First-principles data

At the r²SCAN level, Y8Ge3Se4S in R-3m shows a density of electronic states at ε_F of 0.22 per eV per atom.

At the an estimate of Ce³⁺'s light (PBEsol ΔSCF and a learned potential's force constants, scaled to measurement) level, La2SiO4Se in Pbcm shows an estimated photon energy of 5d → 4f emission from trivalent cerium of 3.46 eV.

According to r²SCAN, Y10Ga3As3 in P-62m has a magnetization M of 0.08 μ_B/atom.

According to r²SCAN, Zr6PdGa in Pm-3 has a formation energy from the elements of -0.32 eV per atom.

At the r²SCAN level, calcite-type gallium borate shows a m_n* parallel to the (001) plane of 0.45 m₀ and an electron effective mass along the c axis of 1.5 m₀.

At the derived from diffusion Monte Carlo on cohesion (with LDA's fixed nodes) and from the RPA on formation and cohesion (on r2SCAN's orbitals) level, LiAlAs2O7 in C2 shows a cohesive-energy deficit in the random-phase approximation (RPA) of 0.23 eV per atom.

According to r²SCAN, RbBa2Os3O12 in R-3m has a magnetization M of 0.06 μ_B/atom.

According to r²SCAN, TlNi3O6 in Cmcm has a formation energy from the elements of -0.97 eV per atom.

At the r2SCAN+rVV10 level, Pm-3m RuAl(110) on F-43m BN(110) (remark: this method failed a lab check: work of separation) shows a work of separation per unit area of 2.20 J m-2.

At the HSE06 level, the Sr-Zr pair (Sr_Hf–Zr_Hf) in monoclinic hafnium oxide (remark: the host may rearrange around Sr_Hf(0)) shows a pairing energy (energy released on pairing) for Sr_Hf^{0} + Zr_Hf^{0} ⇌ (Sr_Hf–Zr_Hf)^{0} of -0.45 eV.

At the PET-OMat-S (machine-learned potential) level, LaCuAl3 in I4mm shows a frequency of the lowest Γ-point optical mode (negative values denote imaginary frequencies) of 99.82 cm-1.

According to r2SCAN+U, Zn2MnV3O8 in C2/m has a formation energy from the elements of -2.24 eV per atom.

At the r²SCAN level, δ-NiIn in Pm-3m shows a Ni–In nearest-neighbor distance of 2.70 angstrom.

At the an optimally tuned hybrid with spin-orbit coupling level, Ga4SnS7 in Pc (r²SCAN-relaxed geometry) shows a computed energy gap of 3.77 eV. Experimentally, Ga4SnS7 (Pc) has a band gap of 3.1 eV.

At the r2SCAN+rVV10 level, K6OCl4 in R-3c shows a density of states effective mass for electrons of 0.47 m₀, an electron effective density of states (Nc) at 300 K of 8e+18 per cm³, an energy of the next conduction band above the lowest one of 1.46 eV, a hole effective mass of 21 m₀, a hole density-of-states effective mass of 16 m₀ and an effective DOS N_v (T = 300 K) of 1.6e+21 per cm³.

According to r²SCAN, Nb2AlB6 in P6/mmm has a formation energy from the elements of -0.49 eV per atom.

At the r²SCAN level, Cr5B3 in I4/mcm shows a width of the photon-energy interval showing hyperbolic behaviour of 0.00 eV, a chroma √(a*² + b*²) of 1, a L* value of 77, a colour coordinate a* of 1, a yellowness (b*) of -1 and a minimum plasma energy over polarizations of 4.40 eV.

According to r2SCAN+rVV10, Cs2AgU2S6 in C2/m has a volume of 30.4 Å3/atom.

At the r²SCAN level, SrAg11 in I41/amd shows a magnetization M of 0.00 μ_B/atom.

According to r2SCAN with HSE06 band edges, a F dopant on an O site (F_O) in LuBiO3 in Pnma (Wyckoff 8d, x = 0.18, y = 0.56, z = 0.67, optimal growth conditions for forming this defect) (remark: further charges may be stable) has a formation energy E_f of the defect with charge +1 for a Fermi level at the top of the valence band of -1.46 eV.

At the r²SCAN level, Mg3AgAu in Pm-3m shows a density of electronic states at ε_F of 0.32 per eV per atom.

According to PET-OMat-S+D3(BJ) (machine-learned potential), As2Se3 in C2/m (+1.5% uniaxial strain along [100]) has a strain-induced change in total energy of 0.661 meV/atom and a uniaxial normal stress (compression negative) of 0.570 GPa.

According to r²SCAN, Ge4Se in Immm has a ρ_calc of 4.89 g/cm3, an E_hull (compound itself excluded from the hull) of 26 meV/atom, a cohesive energy per atom of 3.68 eV per atom and a N(E_F) of 0.01 per eV per atom.

According to PBEsol+DMFT at 600 K with a fixed double counting, paramagnetic, Mn6Si2B in P-62m has a band gap of the paramagnetic state from DMFT of 0.0 eV, a largest DMFT instantaneous local moment m_inst along the spin quantisation axis of 2.93 μ_B and a largest long-lived local moment of the paramagnet along a single axis from dynamical mean-field theory of 2.50 μ_B.

At the r²SCAN level, Y4AgGa12 in Im-3m shows a bare intraband plasma frequency ħω_p of 4.21 eV, a lowest plasmon frequency of 14.01 eV, a plasmonic FOM (−Re ε/Im ε) at 633 nm of 0.42, a percentage of solar radiation absorbed by an opaque slab of 30 %, a T_lum (film thickness 10 nm) of 14 % and a mean imaginary dielectric constant ε₂ due to interband transitions at wavelengths of 800 to 2500 nm of 61.

At the MACE-MPA-0 (machine-learned potential) level, a (0 1 0)-oriented Ir2Ni surface in Immm (t_film = 12.9 Å) shows a surface energy σ of 2.60 J m-2.

According to r²SCAN, a (11-20)-oriented CuIn3S4 surface in R3m has a surface energy σ of 0.42 J m-2.

According to PBEsol, the (001) surface of DyB2C2 in P4/mbm has a surface energy σ of 1.87 J m-2.

At the r²SCAN level, CaCu5-type SrPt5 shows a root-mean-square displacement of Sr along one axis at 0 K of 0.044 angstrom and a root-mean-square displacement of Pt along one axis at 0 K of 0.030 angstrom.

At the HSE12s level, In2AlPAs2 in P3m1 (at 1.5 GPa) shows a computed smallest valence-to-conduction band gap at the same k-point of 1.365 eV.

At the r2SCAN+rVV10 level, Rb3OBr in Pnma shows a b-axis hole mass m_h,b of 3.7 m₀.

At the r²SCAN level, an Au dopant on a Cu site (Au_Cu) in Co4Cu in P-6m2 (16.7% Au doping) shows a cell length a of 2.492 angstrom, a lattice constant c of 20.64 angstrom, an average nearest-neighbor distance at the 12-coordinate dopant site of 2.576 angstrom and a relative change in volume per atom of 2.395 %.